## PdTe2 (P-3m1), -2.25% uniaxial strain along [0001], other dimensions held
LDA (VWN) results
density of states within about 0.2 eV of the Fermi level: 0.493 states/eV per atom
mean Fermi velocity: 6.481 10⁵ m/s

## Ca3SnO(100)/SiO2(001) [I-42d] stack
r2SCAN+rVV10 results
shortest distance across: 1.61 Å

## tetragonal Hf2RhCu3 intermetallic (P4mm, No. 99)
GGA-PBEsol results
calculated band gap: 0.00 eV

## monoclinic barium magnesium disilicate (C2/c, No. 15)
r²SCAN results
bulk modulus: 82 GPa
observed: bulk modulus = 85 GPa (high-pressure synchrotron X-ray diffraction)

## bixbyite indium oxide (Ia-3, No. 206)
r²SCAN results
lattice constant a: 10.155 Å
observed: a = 10.121 Å (cubic bixbyite, single crystal, melt-grown)

## AgCuCdSnSe4 (I-4), interstitial H, in the growth that favours it most
r2SCAN+rVV10 with HSE06 band edges results
formation energy with Fermi level in mid gap: 1.27 eV

## cubic Co21Ge2B6 (Fm-3m, No. 225), (100) slab, 4 Co termination above 4 Co and Co5B4
r²SCAN results
work function: 4.52 eV

## B2PSb (R3m), (11-20) surface, 8.6 Å film
rSCAN results
remark: doubtful: it includes the strain energy of another functional's geometry
surface energy: 1.19 J/m²

## rhombohedral CaTiB2O6 (R-3, No. 148)
r²SCAN results
rms displacement along one axis at 298 K (Ca): 0.086 Å
rms displacement along one axis at 298 K (Ti): 0.067 Å
rms displacement along one axis at 298 K (B): 0.073 Å
rms displacement along one axis at 298 K (O): 0.083 Å

## hexagonal ScNi2Al3 intermetallic (P6/mmm, No. 191)
r²SCAN results
interband ε2 (3 eV): 11
interband ε2 (5 eV): 8.9

## Ti2Ta8Ru (C2/m)
r²SCAN results
resistivity times mean free path along worst axis: 11.7 ×10⁻¹⁶ Ω m²

## tetragonal EuGdCuO4 (europium gadolinium copper oxide) (I4mm, No. 107)
r2SCAN+U results
formation energy: -2.75 eV per atom

## rhombohedral CrWN2 (chromium tungsten nitride) (R-3m, No. 166)
r²SCAN results
density: 10.43 g/cm³
energy above competing phases: 360 meV/atom
cohesive energy: 5.57 eV/atom
states at Fermi level: 0.38 per eV per atom

## Ta2O3(SO3)2 (P21/c)
r²SCAN results
bulk modulus: 73 GPa

## tetragonal Sc2MgPt4Al intermetallic (P4/mmm, No. 123)
r²SCAN results
quadrupole coupling size (Al): 0.631 MHz
highest NQR line (Al): 0.189 MHz

## monoclinic AlCoTeO6 (C2/c, No. 15)
r2SCAN+U shifted to the HSE06 gap results
calculated onset above band gap: 0.08 eV
onset of direct absorption at 10 per μm: 2.49 eV
direct absorption at 589 nm: 0.00 per μm
efficiency of an ideal solar cell 0.5 μm thick by direct absorption: 14.6 %

## Ba2PaN3 (C2/m)
r²SCAN results
electron density of states mass: 2.2 m_e
effective density of conduction states at 300 K: 8.1e+19 per cm³
distance to the next conduction band: 0.63 eV
hole mass: 0.80 m_e
hole density of states mass: 3.0 m_e
effective density of valence states at 300 K: 1.3e+20 per cm³

## tetragonal NiPd2Fe intermetallic (P4/mmm, No. 123), (001)-plane biaxial strain: +2%
EAM (force field) results
volume: 13.3 Å³ per atom

## tetragonal CaCoN (calcium cobalt nitride) (P4_2/mmc, No. 131), T = 600 K
r²SCAN results
cubic forces at classical thermal displacements percent of harmonic: 23
four phonon percent of heat carrying phonons scattering: 12
tunnelling percent of conductivity: 4

## Mg2HgZnSe4 (I-42m), Zn on Mg's site, in the growth that favours it most
r2SCAN+rVV10 with HSE06 band edges results
formation energy with Fermi level in mid gap: 0.00 eV

## chalcopyrite copper gallium sulfide, electrons in the conduction band
r2SCAN + SOC results
highest power factor over relaxation time (with a coefficient of at least 100 microvolt per K, 900 K): 8.0 ×10¹⁰ W/(m K² s)

## 2H-MoS2 (P63/mmc), Cl on S's site next to interstitial H
HSE results
remark: shallow levels aren't counted
highest stable charge: 2 e
lowest stable charge: -1 e

## rhombohedral InGeSe (R-3m, No. 166), point defect F_Se
HSE results
remark: further charges may be stable
transition level above valence band (+1/-1): 0.69 eV
transition level below conduction band (+1/-1): 0.06 eV

## tetragonal HfPd8 intermetallic (I4/mmm, No. 139)
r²SCAN results
interband ε2 (3 eV): 17
interband ε2 (5 eV): 6.2